Q: What does HSE03 give for monoclinic Mg$_{2}$SnSiO$_{6}$ (Cm)?
A: The calculated direct gap E$_{g}$,dir is 3.819 eV.

Q: What does GW (G0W0 from PBE) give for trigonal AlBP$_{2}$ (P3m1)?
A: The calculated direct gap E$_{g}$,dir is 2.061 eV.

Task: estimate the PBEsol result for rhombohedral Y$_{2}$ScInN$_{4}$ (R$\bar{3}$m).
Answer: calculated direct gap E$_{g}$,dir 1.421 eV

Q: What does PBEsol give for rhombohedral ZnSiN$_{2}$ (R3m)?
A: The calculated direct gap E$_{g}$,dir is 0.730 eV.

Task: estimate the HSE06@PBE result for tetragonal Ca$_{3}$BN$_{3}$ (P4/mmm) ((001) plane strained biaxially by -3.6%).
Answer: calculated direct gap E$_{g}$,dir 1.620 eV

Q: What does HSE06 give for trigonal CdAs$_{2}$O$_{6}$ (P$\bar{3}$1m)?
A: The calculated direct gap E$_{g}$,dir is 4.224 eV.

Q: What does PBEsol0 give for trigonal TiSiC$_{2}$ (P3m1) (+2% uniaxial deformation along [1$\bar{1}$00])?
A: The calculated direct gap E$_{g}$,dir is 2.309 eV.

Task: estimate the PBE0@PBE result for orthorhombic SiO$_{2}$(110) surface (C222$_{1}$) (d$_{slab}$ = 4.3 Å).
Answer: calculated direct gap E$_{g}$,dir 8.263 eV
As measured, bulk SiO2 (P42/mnm) has an optical gap of 8.75 eV (single crystal, 290 K, optical absorption threshold).

Task: estimate the PBE0 result for AlAs (-1% uniaxial deformation along [001]).
Answer: calculated direct gap E$_{g}$,dir 3.522 eV
When unstrained AlAs (F-43m) is measured, the smallest direct gap is 3.02 eV (300 K).

Task: estimate the HSE06@PBE result for trigonal GaAlN$_{2}$(11$\bar{2}$0) surface (P3m1) (d$_{slab}$ = 9.5 Å).
Answer: calculated direct gap E$_{g}$,dir 3.483 eV

Task: estimate the PBE0 result for anatase HfO$_{2}$ (I4$_{1}$/amd).
Answer: calculated direct gap E$_{g}$,dir 7.142 eV
In the lab, HfO2 (monoclinic, P21/c) shows a smallest direct gap of 5.61 eV (powder, 300 K, diffuse reflectance).

Task: estimate the PBEsol result for NaCl-type CaSe (at 4 GPa).
Answer: calculated direct gap E$_{g}$,dir 2.714 eV
As measured, CaSe (Fm-3m) at ambient pressure has a smallest direct gap of 4.9 eV.